First-principles data

crystal & space group & case & functional & remark & magnetic moment [μB/atom] & lab value \\
\hline
Be$_5$P$_2$Si & I$\bar{4}$m2 & - & r²SCAN+rVV10 & - & 0.00 & - \\
FePtGaO6 & P-31c & - & r²SCAN+U & - & 0.00 & - \\
Ni2Pt & Cm & - & r2SCAN meta-GGA & - & 0.66 & - \\
CdMg$_2$Te$_3$ & Cc & - & r²SCAN+rVV10 & - & 0.00 & - \\
C$_4$CuN$_6$ & P4$_2$/mnm & - & PBEsol+SOC & - & 0.09 & - \\
BCeCrO$_5$ & C2/c & - & r²SCAN+U & - & 0.38 & - \\
Cu$_3$GaO$_6$ & P$\bar{3}$m1 & - & r2SCAN meta-GGA & - & 0.00 & - \\
Cl$_2$PaSe & P2$_1$/m & - & r²SCAN+rVV10 & - & 0.00 & - \\
Al$_4$GaSb$_5$ & Imm2 & - & r2SCAN meta-GGA & - & 0.00 & - \\
Zr4WMn5 & P4/mmm & - & WC & - & 0.16 & - \\
MoMn2Al & Fm-3m & -4.5% biaxial strain in the (001) plane, other dimensions held & r2SCAN meta-GGA & doubtful & 1.27 & - \\
Gd$_7$Ir$_2$Te$_2$ & Imm2 & - & r²SCAN+rVV10 & the magnetic order is undecided & 0.00 & - \\
MnPV & Pnma & - & r2SCAN meta-GGA & - & 0.00 & - \\
Co$_2$Ge$_2$Zn & Pmmn & - & r2SCAN meta-GGA & - & 0.00 & - \\
Ca$_2$Fe$_2$N$_3$ & C2/m & - & r2SCAN meta-GGA & - & 0.00 & - \\
L12 MnPt3 & Pm-3m & +1% biaxial strain in the (111) plane & DFT (PBEsol) & - & 1.05 & unstrained MnPt3 (Pm-3m): saturation moment per atom = 1.01 μB \\